Measurements on Ca3Mg2Ni13 (R-3m, hexagonal axes, Z = 3, X-ray diffraction) yield a volume of the conventional unit cell of 776.5 Å³.
Measurements on SnTe (cubic, Fm-3m, 8 atoms per cell) yield a volume of the conventional unit cell of 247.7 Å³.
By experiment, one obtains for SrAl2Si2 (trigonal CaAl2Si2-type, P-3m1, 5 atoms per cell, powder XRD) a volume of the conventional unit cell of 113 Å³.
By experiment, one obtains for Fe2B (tetragonal, I4/mcm, 12 atoms per cell) a volume of the conventional unit cell of 109.6 Å³.
By experiment, one obtains for Gd2Fe17 (Th2Zn17 type, R-3m, hexagonal axes, Z = 3) a volume of the conventional unit cell of 776.6 Å³.
By experiment, one obtains for UGa3 (AuCu3 type, Pm-3m, 4 atoms per cell, given as U-U distance) a volume of the conventional unit cell of 77.31 Å³.
Measurements on Pa (α, body-centred tetragonal, I4/mmm, 2 atoms per cell) yield a volume of the conventional unit cell of 50.01 Å³.
By experiment, one obtains for NaFePO4 (Pnma, Z = 4, diffraction) a volume of the conventional unit cell of 311.5 Å³.
Measurements on Ti2AlN (P63/mmc, 8 atoms per cell) yield a volume of the conventional unit cell of 106.3 Å³.
Measurements on K6MnS4 (P63mc, 22 atoms per cell, diffraction) yield a volume of the conventional unit cell of 645.4 Å³.
Measurements on Gd2Te4O11 (C2/c, 68 atoms per cell, diffraction) yield a volume of the conventional unit cell of 997.3 Å³.
By experiment, one obtains for CuCr2S4 (spinel, Fd-3m, Z = 8, X-ray diffraction) a volume of the conventional unit cell of 947.5 Å³.
By experiment, one obtains for BCr2 (C16, I4/mcm, 12 atoms per cell) a volume of the conventional unit cell of 116 Å³.
By experiment, one obtains for Na3YCl6 (R-3, hexagonal axes, 30 atoms per cell, diffraction structure refinement) a volume of the conventional unit cell of 786.8 Å³.
Measurements on ZnCu (Pm-3m, Z = 1, quoted from ICSD) yield a volume of the conventional unit cell of 25.91 Å³.
Measurements on CdGeP2 (I-42d, Z = 4, diffraction) yield a volume of the conventional unit cell of 354.4 Å³.
Measurements on C6H8O2N2S (P-1, 38 atoms per cell, 295 K, diffraction) yield a volume of the conventional unit cell of 389.3 Å³.
By experiment, one obtains for WC (hexagonal, P-6m2, Z = 1) a volume of the conventional unit cell of 20.61 Å³.
By experiment, one obtains for HfC (NaCl type, Fm-3m, 8 atoms per cell) a volume of the conventional unit cell of 99.87 Å³.
By experiment, one obtains for CdH4C4N6Cl2 (C2/c, Z = 8, 213 K, diffraction) a volume of the conventional unit cell of 1832 Å³.
By experiment, one obtains for CaIrO3 (Cmcm, 20 atoms per cell, 100 K, diffraction) a volume of the conventional unit cell of 225.9 Å³.
By experiment, one obtains for Ca3NiMnO6 (K4CdCl6 type, R-3c, hexagonal axes, 66 atoms per cell) a volume of the conventional unit cell of 757.1 Å³.
By experiment, one obtains for Pb2Ru2O6.5 (alloy, pyrochlore, F-43m, Z = 8, powder X-ray diffraction) a volume of the conventional unit cell of 1078 Å³.
Measurements on TbScO3 (Pnma, 20 atoms per cell, diffraction) yield a volume of the conventional unit cell of 247.9 Å³.